compound & symmetry & system & functional & remark & result & observed \\
\hline
Sr2YNbO6 & P21/c & - & r²SCAN & - & shear modulus G 77.5 GPa; Young's modulus of elasticity 198 GPa; Poisson ratio (ν) 0.28; D$_{calc}$ 5.34 g cm⁻³; bulk modulus −V(∂P/∂V) 147 GPa; universal anisotropy index A^U 0.10 & - \\
Au3 Ga2 Y1 & C2/m & - & r²SCAN & - & ρλ along the worst axis 30.0 ×10⁻¹⁶ Ω m² & - \\
Ga1 In1 S2 Se2 Zn1 & P1 & - & r²SCAN & signs depend on the cell's orientation & d$_{11}$ -0.8 pC/N; d$_{12}$ 0.4 pC/N; d$_{13}$ 0.0 pC/N; d$_{14}$ 4.0 pC/N; d$_{15}$ -2.2 pC/N; d$_{16}$ 0.4 pC/N & - \\
C3 Co1 La3(1 0 2) slab & P4/mmm & no spin & PBEsol & - & electron work function 2.9 eV & - \\
Ag1 Br2 Cl2 Y1 & Cmmm & - & HSEsol & - & volume 29 Å3/atom & - \\
B4 V1(1 0 1) slab & Immm & - & r²SCAN & - & surface energy γ 2.2 J/m2 & - \\
ordered Ba$_{0.5}$Sr$_{0.5}$O & R$\bar{3}$m & - & r²SCAN & - & B/G 1.81; longitudinal sound velocity 5.10 km s⁻¹; transverse sound velocity 2.88 km s⁻¹; v$_{m}$ 3.20 km s⁻¹; Θ$_{D}$ 356 K; minimum lattice thermal conductivity κ$_{min}$ 0.84 W/(m K) & - \\
amorphous As$_{8}$S$_{83}$Se$_{9}$ & - & - & r²SCAN+rVV10 & a learned potential made the glass & material density 2.422 g cm⁻³; Young's modulus of elasticity 10.101 GPa; mean coordination number ⟨r⟩ 2.077; average bond distance 2.136 Å; ΔE$_{f}$ 0.065 eV/atom & - \\
Ge1 Te3 & Pmm2 & - & r²SCAN+rVV10 & - & reflectivity at 450 nm 78 %; reflectivity at 550 nm 70 %; reflectivity at 633 nm 62 %; reflectivity at 650 nm 63 % & - \\
LuF3 & Pm-3m & -1.2% uniaxial strain along [001] & PBEsol & - & static dielectric constant 7 & unstrained LuF3 (Pnma): static permittivity 9.629 (along b, 295 K, polarized infrared reflectance) \\
ZnInGaTe2Se2 & P1 & - & r²SCAN+rVV10 & - & absolute value of the nuclear quadrupole coupling constant of indium 13.7 MHz; highest zero-field quadrupole resonance frequency of the In nuclei 2.23 MHz; Ga-site V$_{zz}$ 0.78 ×10²¹ V/m²; asymmetry parameter η of the Ga EFG tensor 0.51; absolute value of the nuclear quadrupole coupling constant of gallium 3.23 MHz; highest zero-field quadrupole resonance frequency of the Ga nuclei 1.68 MHz & - \\
Al4 Ir1 Pd3 & R3 & - & r²SCAN & - & small-sphere absorption in water over the 400–700 nm range 17 μm²/μm³; small-sphere absorption in water over the 700–1350 nm range 6.0 μm²/μm³ & - \\
α-potassium yttrium tungstate & - & - & r²SCAN & - & vibrational frequency with the highest IR intensity 603 cm-1; intensity of the strongest IR band 1892 km/mol; sum of IR intensities 11386 km/mol; highest polar LO phonon frequency 945 cm-1 & - \\
La1 Ni2 Pt1 & R$\bar{3}$m & - & r²SCAN & - & volume 17 Å3/atom & - \\
In1 Na2 Sc1 Se4 & P2/m & - & DD-RSH-CAM with spin-orbit coupling & - & calculated bandgap difference (lowest direct − fundamental, DD-RSH-CAM) 0.26 eV & - \\
Br2 O1 Rb4 & I4/mmm & - & HSE06+SOC & - & undoped electrical conductivity over relaxation time along the a axis at 900 K 0.00034 ×10¹⁸ per Ω m s; relaxation-time-normalized electrical conductivity of the undoped crystal parallel to the c axis at 900 K 0.00020 ×10¹⁸ per Ω m s & - \\
scandium antimonide & P6$_{3}$/mmc & - & PET-OMat-S (machine-learned potential) & - & bulk modulus B$_{0}$ 64 GPa & ScSb (Fm-3m): bulk modulus 58 GPa \\
CsK2PaF8 & I-4m2 & - & r²SCAN & - & energy above the convex hull 27 meV/atom; cohesive energy E$_{c}$ 4.95 eV/atom; D$_{calc}$ 4.32 g cm⁻³; formation energy with SOC -3.640 eV/atom & - \\
ZrBeSi & P63/mmc & electrons & HSE06+SOC & - & absolute Seebeck coefficient S(T = 600 K) at doping level N = 1e+18 cm⁻³ -16 uV/K; absolute Seebeck coefficient S(T = 600 K) at doping level N = 1e+19 cm⁻³ -16 uV/K; absolute Seebeck coefficient S(T = 600 K) at doping level N = 1e+20 cm⁻³ -23 uV/K; absolute Seebeck coefficient S(T = 600 K) at doping level N = 1e+21 cm⁻³ -48 uV/K & - \\
Mg3CdTe4 & P-4m2 & Co on Mg's site, site 2f at 0.5 0.5 0.25, in the growth that favours it most & r²SCAN+rVV10 with HSE06 band edges & - & formation energy E$_{f}$ of the defect with charge +2 for a Fermi level at the top of the valence band 0.97 eV; formation energy E$_{f}$ of the defect with charge +1 for a Fermi level at the top of the valence band 0.52 eV; formation energy E$_{f}$ of the defect with charge 0 for a Fermi level at the top of the valence band 0.57 eV; formation energy E$_{f}$ of the defect with charge -1 for a Fermi level at the top of the valence band 2.64 eV & - \\
Bi1 Na2 O4 Y1 & P2/m & - & r²SCAN & - & length of lattice vector a 5.896 Å; lattice parameter b 3.449 Å; length of lattice vector c 6.014 Å; D$_{calc}$ 5.884 g cm⁻³; average nearest-neighbor distance ⟨d$_{NN}$⟩ 2.365 Å; β (conventional cell) 109.7 ° & - \\
Ba1 N2 O2 Si2 & Cmc2$_{1}$ & - & r²SCAN & - & electron m* (∥ c) 0.45 m_0; b-axis electron effective mass 0.45 m_0; effective mass of electrons along the crystallographic a axis 28 m_0 & - \\
Cu1 Mg1 Pd1 Zr1 & F$\bar{4}$3m & - & r²SCAN & - & enthalpy of formation -0.4 eV/atom & - \\
Ca1 O6 Sb1 V1 & P$\bar{3}$1c & - & r²SCAN shifted to the HSE06 gap & - & static refractive index n(0) 2.16; electronic dielectric constant 4.66; refractive index at 589 nm 2.28; Δn(λ → ∞) 0.158; birefringence value (Δn) at λ = 589 nm 0.180; ν$_{d}$ 12 & - \\